PbFCl-type CaFCl | DFT-PBEsol | incompressibility 59 GPa
K3YIr2O9 [P63/mmc] | DFT-r2SCAN | ΔH_f -1.7 eV/atom
Ruddlesden–Popper Li₂SrTa₂O₇ [I4/mmm] | r2SCAN+rVV10 | incompressibility 121 GPa
Sc₂TaNbRu₄ [P4/mmm], 1 + 1 superlattice | SevenNet-l3i5 (machine-learned potential) | G_VRH 51.37 GPa | modulus of elasticity (Hill average) 141.8 GPa | ν_H 0.380 | v_L (polycrystal) 5.187 km/s | aggregate shear-wave velocity V_S 2.285 km/s | elastic Debye temperature θ_D 303.5 K
Mn₆CuBi₆ [P-62m] | DFT-r2SCAN | mass per unit volume 9.15 g cm⁻³ | cohesive energy E_c 2.83 eV/atom | DOS(E_F) 0.41 per eV per atom
HfNbMo₄ [P4/mmm] | DFT-r2SCAN | electrical resistivity of a square nanowire 8 nm wide at room temperature (r2SCAN) 14.6 micro-ohm cm
ScInAl₂O₆ [R3], -1% biaxial strain in the (11-20) plane | TPSS | calculated direct gap E_g,dir 3.656 eV
1T'-MoTe₂, 2D sheet, 1 layer | PBE+D3(BJ) | cleavage energy 0.6 J/m^2
shandite Ni₃Pb₂S₂ | DFT-PBEsol | mean atomic volume 17 Å³/atom; vs observed: volume = 17.51 Å³/atom (diffraction)
NaSH·H₂O [Cc] | DFT-r2SCAN | ΔH_f -0.9 eV/atom
Rh₂TlP₂ [I4/mmm] | r2SCAN+rVV10 | mean atomic volume 20 Å³/atom
Sc2Se3 [R-3] | PBEsol, of the electrons alone, at long wavelengths | n 3.216 | birefringence magnitude 0.110
TlBiSe₂ [R-3m] | r2SCAN, of the electrons alone, at long wavelengths | birefringence magnitude 0.115 | n 4.080
TaBe₄C₃ [R-3m] | DFT-r2SCAN | mass per unit volume 6.65 g cm⁻³ | energy above the convex hull of competing phases 16 meV per atom | cohesive energy E_c 6.12 eV/atom | DOS(E_F) 0.09 per eV per atom
Ta₃SnS₆ [P6₃/mcm], -3% biaxial strain in the (0001) plane | DFT-PBE | lattice parameter a 5.632 Å | unit cell dimension c 14.93 Å | mass per unit volume 6.915 g cm⁻³ | ⟨d_NN⟩ 2.502 Å | shortest Ta nearest-neighbour distance 2.461 Å | longest Ta–X distance (X = first-shell neighbor) 2.478 Å
Pb₂Zn₃P₂O₂ [I4/mmm], -1.2% uniaxial strain along [100] | PET-OMat-S+D3(BJ) (machine-learned potential) | E_strain 0.767 meV per atom | uniaxial stress (tension positive) -1.260 GPa
B2 RuAl [Pm-3m], -0.8% uniaxial strain along [110] | DFT-r2SCAN | mean atomic volume 13 Å³/atom; vs observed: unstrained RuAl (Pm-3m): volume = 13.39 Å³/atom (diffraction)
Sc₂BC₂ [I4/mmm] | DFT (LDA) | ΔH_f -0.6 eV/atom
CrTiMoN₃ [P3m1] | DFT-PBE | mass per unit volume 6.919 g cm⁻³ | ⟨d_NN⟩ 2.092 Å | lattice parameter a 2.981 Å | unit cell dimension c 7.418 Å | ⟨d_NN⟩ (Mo site, 6-fold coordination) 2.183 Å
Y4Co2Cu3 [P2/m] | DFT-r2SCAN | mass per unit volume 6.26 g cm⁻³ | cohesive energy E_c 4.27 eV/atom | DOS(E_F) 0.73 per eV per atom
Li₂CuN [Cmcm] | DFT-HSE06 | magnetic moment per atom 0.0 Bohr magnetons per atom
tetragonal CsO₂, +3% biaxial strain in the (110) plane | DFT-PBEsol | density of states N(E) averaged over approximately E_F ± 0.2 eV 2.188 states/eV per atom | ⟨v_F⟩ 0.898 10⁵ m/s | Drude ħω_p (rms average over x, y and z) 1.767 eV | direction-averaged ρλ 14.30 10⁻¹⁶ Ω m² | E_strain 7.011 meV per atom | mean in-plane normal stress in the tension-positive convention 1.363 GPa
CsCr₃S₃ [P6₃/m] | DFT-r2SCAN | mass per unit volume 3.87 g cm⁻³ | energy above the convex hull of competing phases -26 meV per atom | cohesive energy E_c 3.87 eV/atom
GaInBP₃ [P3m1] | PET-OMAD-S (machine-learned potential) | ΔH_f 0.0 eV/atom
full-Heusler LuPd₂Sn | anisotropic Eliashberg theory in PBEsol | anisotropic Eliashberg T_c 2.4 K; vs observed: superconducting temperature = 3.11 K (BiF3 type)
NbRu₂ [I4/mmm], on the lattice of MoRu2 | r2SCAN+SOC | density of states N(E) averaged over approximately E_F ± 0.2 eV 0.815 states/eV per atom | ⟨v_F⟩ 4.322 10⁵ m/s
MgAuP [F-43m] | DFT-r2SCAN | ΔH_f -0.4 eV/atom
ScAlN₂ [P4/nmm], +0.8% biaxial strain in the (001) plane | PET-OMat-S (machine-learned potential) | E_strain 1.480 meV per atom | mean in-plane normal stress in the tension-positive convention 2.858 GPa
RaAuSi [P-6m2] | DFT-r2SCAN | mass per unit volume 8.71 g cm⁻³ | energy above the convex hull of competing phases 53 meV per atom | cohesive energy E_c 3.73 eV/atom | DOS(E_F) 0.75 per eV per atom
CuHfTa₂S₆ [P6₃/mcm] | r2SCAN+rVV10 | ΔH_f -1.2 eV/atom
La₂Bi₂Ti₃O₁₂ [I4/mmm] | DFT-r2SCAN | mass per unit volume 7.12 g cm⁻³ | energy above the convex hull of competing phases 2 meV per atom | cohesive energy E_c 6.17 eV/atom
YCdSn [I4/mmm] | phonons alone in PBEsol, at 300 K | 300 K mean free path of conduction electrons 15.2 nm